Calculated properties

- Pb2HgSeTe2 (No. 1): HSE06 cell volume per atom 33.0 Å³/atom
- MnInCr4S8 (No. 216), at 600 K: r2SCAN (remark: metallic, and in good metals electrons carry most of the heat; the lattice part leaves out scattering by electrons, so may be too high) lattice thermal conductivity κL 4.6 W/(m·K), lattice thermal conductivity κ_pure of isotopically pure material 4.6 W/(m·K), lattice thermal conductivity including grain-boundary scattering (100 nm grains) 2.9 W/(m·K), phonon thermal diffusivity Dph 2.2 mm²/s, constant-volume heat capacity 2.12 MJ/(m³ K), heat-capacity-weighted anharmonic linewidth-to-frequency ratio in percent 1.8
- HfZrMnSi2 (No. 12): r2SCAN NN Mn–Si separation 2.34 Å, shortest Si–Si bond length 2.37 Å, NN Hf–Si separation 2.71 Å, NN Zr–Si separation 2.75 Å
- Hf2MnRh (No. 123): PBEsol lowest zone-center optical phonon frequency (negative if imaginary) 84.22 1/cm
- SrCaBiCmO6 (No. 2): r2SCAN largest local spin moment inside an integration sphere 6.29 μ_B
- RbRa2IO6 (No. 148): r2SCAN valence-band separation Ev1 − Ev2 0.09 eV
- Au6InSb (No. 25), -1.5% uniaxial strain along [100]: r2SCAN a-axis length 4.880 Å, cell length b 6.023 Å, lattice parameter c 5.140 Å, mass density 15.59 g cm⁻³, ⟨dNN⟩ 2.934 Å, minimum distance from Sb to its nearest neighbors 2.928 Å
- (010)-oriented TaWN2 surface (No. 36), 8.7 Å film: r2SCAN+D3(BJ) electron work function 4.58 eV
- Zr3Zn2In (No. 123): r2SCAN NN Zr–Zn separation 2.90 Å, NN Zr–In separation 3.13 Å
- MgGa2Te4 (No. 121): r2SCAN and r2SCAN+rVV10 (remark: signs depend on the cell's orientation) linear electrooptic coefficient r63 (ionic term) -0.16 pm/V, linear electrooptic coefficient r41 (ionic term) -0.91 pm/V
- MnNi4Cu (P21/m): r2SCAN + SOC Cu orbital moment for magnetization along the b axis 0.003 μ_B
- MgRhTeO6 (No. 163): r2SCAN O 2p orbital occupancy per atom 5.0, centroid of the occupied O 2p PDOS (EF = 0) -3.66 eV
- TaWS2Se2 (P3m1): r2SCAN+D3(BJ) formation enthalpy -0.93 eV/atom
- NbCo2Zn (Fm-3m), +2.4% biaxial strain in the (001) plane: HSE06 (remark: doubtful) energy relative to the unstrained structure 10.30 meV/atom, mean in-plane stress σ∥ (positive = tensile) 4.970 GPa
- TiCuGa2 (No. 123): r2SCAN mean imaginary dielectric constant ε₂ due to interband transitions at wavelengths of 800 to 2500 nm 20
- ordered BeSnAs0.5P1.5 (No. 5): r2SCAN As-site Vzz -20.3 ×10²¹ V/m², (Vxx − Vyy)/Vzz at the As site 0.39, unsigned quadrupole coupling constant (QCC) of As 153 MHz, highest pure quadrupole resonance frequency of arsenic 78.4 MHz
- silicon-hydrogen glass (76 at.% Si and 24 at.% H, mass density 2.240 g cm⁻³): r2SCAN+rVV10 (remark: a learned potential made the glass; this method failed its lab check; its conductivities tend to be low) Allen–Feldman κ at 600 K 0.639 W/(m·K)
- Hf4V2In5 (No. 10): r2SCAN average net Bader charge per Hf atom 0.95 e, average net Bader charge per V atom -0.40 e, average net Bader charge per In atom -0.59 e
- SrAu4Zn2Al (R-3m): r2SCAN density of states at the Fermi level with spin-orbit coupling 0.34 per eV per atom
- CsZnRhF6 (No. 74): r2SCAN a-axis hole mass mh,a 2.5 m_0, hole effective mass along the b axis 12 m_0, mh* (∥ c) 22 m_0
- F-43m ZnSe(110) on P-4m2 InGaAs2(112) [zincblende (110)]: HSE06 (remark: not checked against measurements) valence band lineup (ZnSe measured from InGaAs2) -0.99 eV, conduction band lineup (ZnSe measured from InGaAs2) 0.77 eV
- RhSbSe (P213): r2SCAN elastic modulus c11 249 GPa, elastic modulus c12 59.9 GPa, elastic modulus c44 64.3 GPa
- Ca3InO (No. 221), at 4 GPa: LAK cell volume per atom 22.2 Å³/atom
- BaCd (No. 221): r2SCAN elastic modulus c11 34.7 GPa, elastic modulus c12 15.7 GPa, elastic modulus c44 17.1 GPa
- BiCu2O2(AsO4) (No. 62), at 300 K: r2SCAN median MFP of heat-carrying phonons 14 nm, median phonon group velocity (heat-carrying modes) 1.9 km s⁻¹, median relaxation time of heat-carrying phonons 8.2 ps
- ordered RhZn2Ge0.5Si0.5 (No. 187): r2SCAN real part of the dielectric function at 633 nm 6.3, Im(ε) at 633 nm 12
- TiCoNiGa (No. 216): r2SCAN (remark: metallic, and in good metals electrons carry most of the heat) K/G 1.84, vl 6.29 km s⁻¹, S-wave velocity VS 3.53 km s⁻¹, mean sound velocity vm 3.93 km s⁻¹, ΘD 505 K, minimum lattice contribution to the thermal conductivity 1.4 W/(m·K)
- C14H10N2 (No. 14), at 0.5 GPa: SCAN+rVV10 cell volume per atom 8.5 Å³/atom [experiment: C14H10N2 (P21/c) at ambient pressure: volume 9.51 Å³/atom (296 K, diffraction)]
- 2H-silver gallium oxide (No. 194): HSE06 mass density 7.199 g cm⁻³, ⟨dNN⟩ 2.025 Å, a-axis length 3.003 Å, lattice parameter c 12.38 Å, avg. distance from Ga to its 6 NNs 2.001 Å
- LiScAl2 (Fm-3m), (210) surface: r2SCAN+rVV10 (remark: perhaps lowered by a distortion) surface formation energy 1.31 J/m²
- SrZr3O4F6 (No. 225): r2SCAN NN Zr–O separation 2.13 Å, NN Zr–F separation 2.18 Å, NN Sr–O separation 2.53 Å
- TaIr2Zn (No. 139): r2SCAN elastic modulus c11 358 GPa, elastic modulus c12 217 GPa, elastic modulus c13 230 GPa, elastic modulus c33 399 GPa, elastic modulus c44 139 GPa, elastic modulus c66 178 GPa